DFT results

Calculations on the (103) Be3Co4Ti surface (P4/mmm, no. 123) (ISPIN = 1) with DFT-r2SCAN yield a surface energy of 3.2 J m⁻².
With DFT-PBEsol, we obtain for elemental thallium (P63/mmc, no. 194) a shear modulus (isotropic average) of 6.96 GPa, an E (polycrystalline average) of 19.7 GPa, a ν (polycrystalline) of 0.411, an elastic modulus C11 of 42.8 GPa, an elastic modulus C12 of 34.9 GPa and an elastic modulus C13 of 30.0 GPa. In the lab, it shows a shear modulus of 2.75 GPa (hcp), a Young's modulus of 7.94 GPa (polycrystal, 298 K), a Poisson's ratio of 0.45 (α-Tl, hcp), a C11 of 41.9 GPa (α-Tl, hcp), a C12 of 36.6 GPa (α-Tl, hcp) and a C13 of 29 GPa (single crystal, 300 K, ultrasonic pulse-echo).
Calculations on Mo on Sb's site in CsSbH2Cl8 (P-1) with DD-RSH-CAM yield a (+1/0) CTL above the VBM of 1.57 eV, a (+1/0) CTL below the CBM of 3.92 eV, a (0/-1) CTL above the VBM of 3.42 eV and a (0/-1) CTL below the CBM of 2.07 eV.
Calculations on Fr2HgCl4 (I4/mmm) with DFT-HSE06 yield a computed E_gap of 2.6 eV.
Calculations on a film of SrTiO3 (110) on YScO3 (100) with r2SCAN+rVV10 with HSE06 band edges yield a valence-band offset (SrTiO3 minus YScO3) of 0.27 eV and a conduction-band offset (SrTiO3 minus YScO3) of -2.70 eV.
Calculations on Ti_Si (site 1 of 2) in 4H-carborundum (P63mc, no. 186) (2.78% Ti doping) with DFT-HSE06 yield a computed largest spacing between adjacent energy levels near the Fermi level of 3.063 eV and a computed E_LUMO − E_HOMO of 3.063 eV. In the lab, undoped SiC (4H, P63mc) shows a band gap of 3.26 eV (below 5 K).
With DFT-r2SCAN, we obtain for RuPuF6 (P-1, no. 2) an absolute value of the spin moment μS at the Pu site (SOC included) of 4.17 μ_B and an absolute value of the spin moment μS at the Ru site (SOC included) of 0.57 μ_B.
Calculations on V_Al^× (site 3 of 3) in Al3Ga3InSb7 (P1, no. 1) (28-atom supercell, referenced to the pure elements) with DFT-PBEsol (remark: doubtful) yield an E_form of 2.1 eV.
Calculations on PtLi6Na2O6 (R-3, no. 148) with DFT-r2SCAN yield a Li–O nearest-neighbor distance of 1.90 Å, a Pt–O nearest-neighbor distance of 2.09 Å and a Na–O nearest-neighbor distance of 2.30 Å.
With DFT-HSE06, we obtain for PbAsF7 (P-1, no. 2) a computed E_gap of 6.0 eV.
Calculations on TlPrMo2O8 (Pbcn) with DFT-r2SCAN yield a principal EFG component Vzz at the Tl site of -5.20 ×10²¹ V/m², an EFG asymmetry parameter η at the Tl site of 0.86, a principal EFG component Vzz at the Mo site of -8.31 ×10²¹ V/m², an EFG asymmetry parameter η at the Mo site of 0.41, an absolute value of eQV_zz/h at the molybdenum nucleus of 4.42 MHz and a max. NQR freq. (Mo) of 1.29 MHz.
With mBEEF, we obtain for V_Se^× in palladium monoselenide (R3m, no. 160) (periodic cell with 30 atoms) a N(E) within ~0.4 eV of EF of 0.467 states/eV per atom.
With DFT-r2SCAN, we obtain for AuAg5 (P4/mmm, no. 123) a reflectivity (450 nm) of 82 %, a reflectivity (550 nm) of 95 %, a reflectivity (633 nm) of 96 % and a reflectivity (650 nm) of 96 %.
Calculations on NiAs-type scandium monotelluride with OFR2 yield a N(E) within ~0.2 eV of EF of 0.781 states/eV per atom.
Calculations on CaGeSeO6 (P312) with DFT-HSE06 yield a computed minimum vertical gap between the valence and conduction bands of 5.08 eV and a computed fundamental gap including spin–orbit effects of 4.87 eV.
With DFT-r2SCAN, we obtain for CuNiCo2 (P4mm, no. 99) an E_form of 0.1 eV atom⁻¹.
With DFT-PBEsol, we obtain for TiPbSe3 (P-1, no. 2) a bulk modulus K of 36 GPa.
With r2SCAN+U, we obtain for RhGaCoO4 (P4122, no. 91) (temperature: 300 K) a frequency at 50% cumulative lattice thermal conductivity for 100 nm grains of 93 cm-1 and a frequency at 90% cumulative lattice thermal conductivity for 100 nm grains of 196 cm-1.
With DFT-r2SCAN, we obtain for ZnPtMn (Imm2, no. 44) a D(EF) of 0.35 per eV per atom.
Calculations on Ca4YSe5 (I4/m) with r2SCAN+rVV10 yield a partial DOS of Ca 3d states at EF per eV and Ca atom of 0.28, a partial DOS of Y 4d states at EF per eV and Y atom of 1.01 and a partial DOS of Se 4p states at EF per eV and Se atom of 0.033.
With DFT-r2SCAN, we obtain for Sn2Ru2SrB (P4/mmm, no. 123) a Ru 4d orbital occupancy per atom of 7.5, a centre of gravity of the occupied Ru 4d states with respect to the Fermi energy of -2.98 eV, a Sn 5s orbital occupancy per atom of 1.4, a centre of gravity of the occupied Sn 5s states with respect to the Fermi energy of -8.33 eV, a Sn 5p orbital occupancy per atom of 2.8 and a centre of gravity of the occupied Sn 5p states with respect to the Fermi energy of -3.43 eV.
With DFT-r2SCAN, we obtain for BPSe4 (I-4, no. 82) a modulus of rigidity of 22.9 GPa, a tensile modulus of 55.5 GPa, a negative ratio of transverse to axial strain of 0.21, a crystal density of 4.27 g/cm³, a bulk modulus under hydrostatic loading of 31.2 GPa and a universal anisotropy of 1.7.
Calculations on In2ScLa3 (Cmmm, no. 65) with DFT-r2SCAN yield a plasma energy ħω_p of 2.31 eV, a root mean square (RMS) electron velocity on the Fermi surface of 2.65 ×10⁵ m/s, a ρ0λ product of 26.6 ×10⁻¹⁶ Ω m², a minimum unscreened plasma frequency of 2.28 eV, a maximum plasma frequency of 2.36 eV and a product of resistivity and electron mean free path along the most favourable axis of 25.4 ×10⁻¹⁶ Ω m².
With r2SCAN+rVV10, we obtain for Ge4As2Te7 (0001) with a Pd3Sn (111) overlayer a d_min (film–substrate) of 2.64 Å and an interface dipole barrier of 0.44 eV.